Calculated properties

According to r2SCAN+D4, brucite (Mg(OH)₂) has an elastic constant C33 of 73.5 GPa, an elastic constant C44 of 30.2 GPa and an elastic constant C66 of 63.2 GPa. Experiment gives it a C33 of 46.3 GPa (brucite, trigonal, single crystal, 300 K, Brillouin scattering) and a C44 of 21.7 GPa (brucite, trigonal, single crystal, 300 K, Brillouin scattering). At the revPBE level, bcc Li shows an elastic constant C33 of 14.2 GPa, an elastic constant C44 of 11.0 GPa and an elastic constant C66 of 11.0 GPa. Experimentally, it has a C44 of 9.6 GPa (single crystal).